trigonal TiV2SSe5 in P3m1, trigonal was studied in PBEsol+DMFT, where its electronic heat capacity coefficient γ equals 38.097 mJ/(mol K²).
tetragonal Ni2MnSi in I-4m2, tetragonal was studied in r2SCAN, where its energy above hull equals 132 meV/atom, its cohesive energy equals 4.68 eV/atom, its states at Fermi level equals 0.44 per eV per atom, its unenhanced Sommerfeld coefficient equals 4.20 mJ/(mol K²) and its density equals 7.35 g/cm³.
Mn2Pd8As in P4/mmm was studied in r2SCAN, where its energy above hull equals 3 meV/atom, its cohesive energy equals 4.24 eV/atom, its states at Fermi level equals 0.31 per eV per atom, its unenhanced Sommerfeld coefficient equals 8.1 mJ/(mol K²) and its density equals 10.22 g/cm³.
Pd12Pt3Al in P4/mmm was studied in r2SCAN, where its energy above hull equals 18 meV/atom, its cohesive energy equals 4.54 eV/atom, its states at Fermi level equals 1.40 per eV per atom, its unenhanced Sommerfeld coefficient equals 52.8 mJ/(mol K²), its density equals 13.19 g/cm³ and its formation energy with spin-orbit coupling equals -0.180 eV/atom.
hexagonal NpPt3 in P63/mmc, hexagonal was studied in r2SCAN, where its energy above hull equals 0.0 meV/atom, its cohesive energy equals 6.25 eV/atom, its states at Fermi level equals 0.33 per eV per atom, its unenhanced Sommerfeld coefficient equals 3.16 mJ/(mol K²), its density equals 19.17 g/cm³ and its formation energy with spin-orbit coupling equals -0.882 eV/atom.
cubic MnCu3 in Pm-3m, cubic was studied in r2SCAN, where its volume at 300 K equals 12.59 Å³/atom, its density at 300 K equals 8.10 g/cm³, its static bulk modulus equals 136 GPa, its bulk modulus at 0 K equals 132 GPa, its bulk modulus at 300 K equals 127 GPa and its heat capacity at constant pressure at 300 K equals 98.4 J/(mol K).
hexagonal CaNi3RhC in P6/mmm, hexagonal was studied in r2SCAN, where its energy above hull equals 55 meV/atom, its cohesive energy equals 5.00 eV/atom, its states at Fermi level equals 0.59 per eV per atom, its unenhanced Sommerfeld coefficient equals 8.34 mJ/(mol K²) and its density equals 7.27 g/cm³.
orthorhombic NbFeIrNi in Pmmm, orthorhombic ((001) in-plane biaxial strain of -4.5%, no out-of-plane cell relaxation) was studied in PBEsol+DMFT, where its electronic heat capacity coefficient γ equals 13.476 mJ/(mol K²).
Within r2SCAN, Ba2CaWN4 in Fddd is found to have an isochoric heat capacity (50 K) of 52.0 J/(mol K), an isochoric heat capacity (100 K) of 96.0 J/(mol K), an isochoric heat capacity (200 K) of 140.8 J/(mol K), an isochoric heat capacity (298 K) of 162.4 J/(mol K), an isochoric heat capacity (600 K) of 187.2 J/(mol K) and an isochoric heat capacity (1000 K) of 194.4 J/(mol K).
Ca2Rh5B4 in Fmmm was studied in r2SCAN, where its energy above hull equals 4 meV/atom, its cohesive energy equals 5.80 eV/atom, its states at Fermi level equals 0.38 per eV per atom, its unenhanced Sommerfeld coefficient equals 9.9 mJ/(mol K²) and its density equals 7.08 g/cm³.
Within r2SCAN, tetragonal LaAg2Zn2 in I4/mmm, tetragonal is found to have an energy above hull of 81 meV/atom, a cohesive energy of 2.75 eV/atom, a states at Fermi level of 0.73 per eV per atom, an unenhanced Sommerfeld coefficient of 8.60 mJ/(mol K²) and a density of 7.61 g/cm³.
tetragonal LuCuSb2 in P4/nmm, tetragonal was studied in r2SCAN, where its energy above hull equals 37 meV/atom, its cohesive energy equals 3.90 eV/atom, its states at Fermi level equals 0.28 per eV per atom, its unenhanced Sommerfeld coefficient equals 2.68 mJ/(mol K²), its density equals 9.10 g/cm³ and its formation energy with spin-orbit coupling equals -0.566 eV/atom.
Within r2SCAN, hexagonal BaCa2Ag6 in P6/mmm, hexagonal is found to have an energy above hull of 53 meV/atom, a cohesive energy of 2.83 eV/atom, a states at Fermi level of 0.40 per eV per atom, an unenhanced Sommerfeld coefficient of 8.55 mJ/(mol K²) and a density of 6.29 g/cm³.
Within r2SCAN, cubic MoGa4 in Im-3m, cubic is found to have an energy above hull of 0.0 meV/atom, a cohesive energy of 3.57 eV/atom, a states at Fermi level of 0.04 per eV per atom, an unenhanced Sommerfeld coefficient of 0.50 mJ/(mol K²) and a density of 6.27 g/cm³.
Within PBEsol+DMFT, hexagonal FeS in P-6m2, hexagonal (pressurized to 3 GPa) (remark: not the ground state) is found to have an electronic heat capacity coefficient γ of 36.18 mJ/(mol K²). As measured, FeS (P4/nmm) has a Sommerfeld coefficient of 3.8 mJ/(mol K²) (from 0.4 to 15 K, from the heat capacity, on crystals).
Within r2SCAN+U, A-site-ordered perovskite CeCu3Fe4O12 is found to have an energy above hull of 44 meV/atom, a states at Fermi level of 0.30 per eV per atom, an unenhanced Sommerfeld coefficient of 14.4 mJ/(mol K²) and a density of 6.12 g/cm³.